Simulation summary

cubic LiRuIn2 intermetallic (space group Fm-3m) was studied in r²SCAN+rVV10, harmonic, where its ratio of the lowest phonon gap's upper edge to its lower (1 if there is no gap) by r2SCAN equals 1.97, its zero-point energy by r2SCAN equals 33.2 meV per atom and its vibrational entropy at 298 K by r2SCAN equals 136.0 J/(mol K). Within r²SCAN, harmonic, wurtsalt ZnZrN2 (element: Zn) is found to have a ratio of the lowest phonon gap's upper edge to its lower (1 if there is no gap) by r2SCAN of 1.12, a zero-point energy by r2SCAN of 63.1 meV per atom, a vibrational entropy at 298 K by r2SCAN of 82.8 J/(mol K), a mean frequency of Zn's vibrations by r2SCAN of 163 cm⁻¹, a mean force constant of Zn by r2SCAN of 129 N/m and a root-mean-square displacement of Zn along one axis at 0 K by r2SCAN of 0.0436 Å. hexagonal perovskite Ba5Nb4O15 was studied in r²SCAN, harmonic, where its ratio of the lowest phonon gap's upper edge to its lower (1 if there is no gap) by r2SCAN equals 1.05, its zero-point energy by r2SCAN equals 57.5 meV per atom and its vibrational entropy at 298 K by r2SCAN equals 571 J/(mol K). cubic Ti9Mo3Al4 intermetallic (space group Pm-3m) was studied in r²SCAN, harmonic, where its ratio of the lowest phonon gap's upper edge to its lower (1 if there is no gap) by r2SCAN equals 1.11, its zero-point energy by r2SCAN equals 41.4 meV per atom and its vibrational entropy at 298 K by r2SCAN equals 418 J/(mol K). Within r²SCAN, harmonic, cubic scandium ruthenium germanide (Sc2RuGe) (space group F-43m) is found to have a ratio of the lowest phonon gap's upper edge to its lower (1 if there is no gap) by r2SCAN of 1, a zero-point energy by r2SCAN of 32.5 meV per atom and a vibrational entropy at 298 K by r2SCAN of 134.4 J/(mol K). trigonal magnesium titanium nitride (Mg6Ti8N7) (space group P-3m1) was studied in r²SCAN, harmonic, where its ratio of the lowest phonon gap's upper edge to its lower (1 if there is no gap) by r2SCAN equals 1.4, its zero-point energy by r2SCAN equals 61.6 meV per atom and its vibrational entropy at 298 K by r2SCAN equals 399 J/(mol K). Within r²SCAN, harmonic, orthorhombic barium calcium tin oxide (Ba7Ca8SnO16) (space group Pmn21) is found to have a ratio of the lowest phonon gap's upper edge to its lower (1 if there is no gap) by r2SCAN of 1, a zero-point energy by r2SCAN of 44.7 meV per atom and a vibrational entropy at 298 K by r2SCAN of 867 J/(mol K). rhombohedral AlAsO3 (space group R-3) was studied in r²SCAN+D4, harmonic, where its ratio of the lowest phonon gap's upper edge to its lower (1 if there is no gap) by r2SCAN equals 1.05, its zero-point energy by r2SCAN equals 81.6 meV per atom and its vibrational entropy at 298 K by r2SCAN equals 72.5 J/(mol K). Ca2Pd2In (space group C2/c) was studied in r²SCAN, harmonic, where its ratio of the lowest phonon gap's upper edge to its lower (1 if there is no gap) by r2SCAN equals 1, its zero-point energy by r2SCAN equals 23.4 meV per atom and its vibrational entropy at 298 K by r2SCAN equals 199.0 J/(mol K). Within r²SCAN, harmonic, m-HfO2 is found to have a ratio of the lowest phonon gap's upper edge to its lower (1 if there is no gap) by r2SCAN of 1, a zero-point energy by r2SCAN of 68.5 meV per atom, a vibrational entropy at 298 K by r2SCAN of 56.1 J/(mol K) and a harmonic heat capacity per volume at 298 K by r2SCAN of 2.705 MJ/(m³·K). When it is measured, the standard entropy is 14.18 cal/(mol K) (monoclinic, 298 K). BaSnSb2 (space group Pnma) (element: Sn) was studied in r²SCAN+rVV10, harmonic, where its ratio of the lowest phonon gap's upper edge to its lower (1 if there is no gap) by r2SCAN equals 1, its zero-point energy by r2SCAN equals 16.6 meV per atom, its vibrational entropy at 298 K by r2SCAN equals 198.0 J/(mol K), its mean frequency of Sn's vibrations by r2SCAN equals 101 cm⁻¹, its mean force constant of Sn by r2SCAN equals 84 N/m and its root-mean-square displacement of Sn along one axis at 0 K by r2SCAN equals 0.0432 Å. monoclinic LiBa2Mg2Ga5N8 (space group P2/m) was studied in r²SCAN, harmonic, where its ratio of the lowest phonon gap's upper edge to its lower (1 if there is no gap) by r2SCAN equals 1, its zero-point energy by r2SCAN equals 65.1 meV per atom and its vibrational entropy at 298 K by r2SCAN equals 362 J/(mol K). BaTi2O5 (space group Cmce) was studied in r²SCAN, harmonic, where its ratio of the lowest phonon gap's upper edge to its lower (1 if there is no gap) by r2SCAN equals 1, its zero-point energy by r2SCAN equals 64.7 meV per atom and its vibrational entropy at 298 K by r2SCAN equals 168.0 J/(mol K). hexagonal ReB2 (space group P63/mmc) was studied in r²SCAN, harmonic, where its ratio of the lowest phonon gap's upper edge to its lower (1 if there is no gap) by r2SCAN equals 1.73, its zero-point energy by r2SCAN equals 93.9 meV per atom and its vibrational entropy at 298 K by r2SCAN equals 38.1 J/(mol K). orthorhombic gadolinium aluminum oxide (Gd3AlO6) (space group Cmc21) was studied in harmonic phonons (r²SCAN, with PBEsol's Born charges), where its ratio of the lowest phonon gap's upper edge to its lower (1 if there is no gap) by r2SCAN equals 1.04, its zero-point energy by r2SCAN equals 63.5 meV per atom, its vibrational entropy at 298 K by r2SCAN equals 207 J/(mol K) and its harmonic heat capacity at 298 K by r2SCAN equals 194 J/(mol K). Within r²SCAN+rVV10, harmonic, cubic MoSeCl (space group F-43m) is found to have a ratio of the lowest phonon gap's upper edge to its lower (1 if there is no gap) by r2SCAN of 1.15, a zero-point energy by r2SCAN of 38.8 meV per atom and a vibrational entropy at 298 K by r2SCAN of 85.5 J/(mol K). Ta3AlC2 (space group P63/mmc) was studied in r²SCAN, harmonic, where its ratio of the lowest phonon gap's upper edge to its lower (1 if there is no gap) by r2SCAN equals 1.21, its zero-point energy by r2SCAN equals 63.0 meV per atom and its vibrational entropy at 298 K by r2SCAN equals 132.0 J/(mol K). Within harmonic phonons (r²SCAN, with PBEsol+U's Born charges), orthorhombic cobalt platinum oxide (CoPt3O6) (space group Cmmm) is found to have a ratio of the lowest phonon gap's upper edge to its lower (1 if there is no gap) by r2SCAN of 1.06, a zero-point energy by r2SCAN of 73.1 meV per atom, a vibrational entropy at 298 K by r2SCAN of 181 J/(mol K) and a harmonic heat capacity at 298 K by r2SCAN of 181 J/(mol K). orthorhombic hafnium tantalum nitride (HfTaN3) (space group Pnma) was studied in r²SCAN, harmonic, where its ratio of the lowest phonon gap's upper edge to its lower (1 if there is no gap) by r2SCAN equals 1.31, its zero-point energy by r2SCAN equals 73.3 meV per atom and its vibrational entropy at 298 K by r2SCAN equals 89.0 J/(mol K). tetragonal LaAl4 intermetallic (space group I4/mmm) was studied in r²SCAN+rVV10, harmonic, where its ratio of the lowest phonon gap's upper edge to its lower (1 if there is no gap) by r2SCAN equals 1.14, its zero-point energy by r2SCAN equals 39.0 meV per atom and its vibrational entropy at 298 K by r2SCAN equals 147.5 J/(mol K). FeSi-type RuSi (space group P213) was studied in r²SCAN, harmonic, where its ratio of the lowest phonon gap's upper edge to its lower (1 if there is no gap) by r2SCAN equals 1.04, its zero-point energy by r2SCAN equals 50.4 meV per atom and its vibrational entropy at 298 K by r2SCAN equals 44.6 J/(mol K). hexagonal chromium hafnium nitride (CrHf2N4) (space group P63/mmc) was studied in r²SCAN, harmonic, where its ratio of the lowest phonon gap's upper edge to its lower (1 if there is no gap) by r2SCAN equals 1.04, its zero-point energy by r2SCAN equals 66.5 meV per atom and its vibrational entropy at 298 K by r2SCAN equals 146.3 J/(mol K). Within r²SCAN, harmonic, rocksalt CaSe (space group Fm-3m) is found to have a ratio of the lowest phonon gap's upper edge to its lower (1 if there is no gap) by r2SCAN of 1, a zero-point energy by r2SCAN of 28.2 meV per atom and a vibrational entropy at 298 K by r2SCAN of 69.6 J/(mol K). In the lab, it shows a standard entropy of 67 J/(mol K) (single crystal, 298 K). tetragonal hafnium silicide (Hf3Si2) (space group P4/mbm) was studied in r²SCAN, harmonic, where its ratio of the lowest phonon gap's upper edge to its lower (1 if there is no gap) by r2SCAN equals 1.91, its zero-point energy by r2SCAN equals 38.3 meV per atom and its vibrational entropy at 298 K by r2SCAN equals 149.5 J/(mol K). Within r²SCAN, harmonic, wadeite-type Rb2HfSi3O9 is found to have a ratio of the lowest phonon gap's upper edge to its lower (1 if there is no gap) by r2SCAN of 1.06, a zero-point energy by r2SCAN of 81.3 meV per atom and a vibrational entropy at 298 K by r2SCAN of 309 J/(mol K). tetragonal OsGa3 intermetallic (space group P42/mnm) was studied in r²SCAN, harmonic, where its ratio of the lowest phonon gap's upper edge to its lower (1 if there is no gap) by r2SCAN equals 1.12, its zero-point energy by r2SCAN equals 30.6 meV per atom and its vibrational entropy at 298 K by r2SCAN equals 136.4 J/(mol K). trigonal Bi4GeTe7 (space group P-3m1) was studied in r²SCAN+rVV10, harmonic, where its ratio of the lowest phonon gap's upper edge to its lower (1 if there is no gap) by r2SCAN equals 1, its zero-point energy by r2SCAN equals 15.5 meV per atom and its vibrational entropy at 298 K by r2SCAN equals 599 J/(mol K). In the lab, it shows a standard entropy of 611 J/(mol K) (polycrystal, 298 K, EMF of concentration cells). Within r²SCAN, harmonic, orthorhombic dysprosium magnesium sulfide (Dy2MgS4) (space group Cmc21) is found to have a ratio of the lowest phonon gap's upper edge to its lower (1 if there is no gap) by r2SCAN of 1, a zero-point energy by r2SCAN of 36.3 meV per atom and a vibrational entropy at 298 K by r2SCAN of 213.5 J/(mol K). Within r²SCAN, harmonic, hexagonal scandium rhodium phosphide (ScRhP) (space group P-62m) is found to have a ratio of the lowest phonon gap's upper edge to its lower (1 if there is no gap) by r2SCAN of 1.09, a zero-point energy by r2SCAN of 40.2 meV per atom and a vibrational entropy at 298 K by r2SCAN of 83.4 J/(mol K). tetragonal cesium magnesium phosphide (CsMg4P3) (space group P4/mmm) (element: Mg) was studied in r²SCAN, harmonic, where its ratio of the lowest phonon gap's upper edge to its lower (1 if there is no gap) by r2SCAN equals 1, its zero-point energy by r2SCAN equals 40.2 meV per atom, its vibrational entropy at 298 K by r2SCAN equals 236.8 J/(mol K), its mean frequency of Mg's vibrations by r2SCAN equals 243 cm⁻¹, its mean force constant of Mg by r2SCAN equals 96 N/m and its root-mean-square displacement of Mg along one axis at 0 K by r2SCAN equals 0.0591 Å. SrCoSi (space group P4/nmm) was studied in r²SCAN+rVV10, harmonic, where its ratio of the lowest phonon gap's upper edge to its lower (1 if there is no gap) by r2SCAN equals 1.37, its zero-point energy by r2SCAN equals 41.2 meV per atom and its vibrational entropy at 298 K by r2SCAN equals 86.1 J/(mol K). cubic SiC (space group Pm-3n) was studied in r²SCAN, harmonic, where its ratio of the lowest phonon gap's upper edge to its lower (1 if there is no gap) by r2SCAN equals 1.04, its zero-point energy by r2SCAN equals 107.8 meV per atom and its vibrational entropy at 298 K by r2SCAN equals 18.6 J/(mol K). When SiC (hexagonal, P63mc) is measured, the standard entropy is 16.5 J/(mol K) (298 K).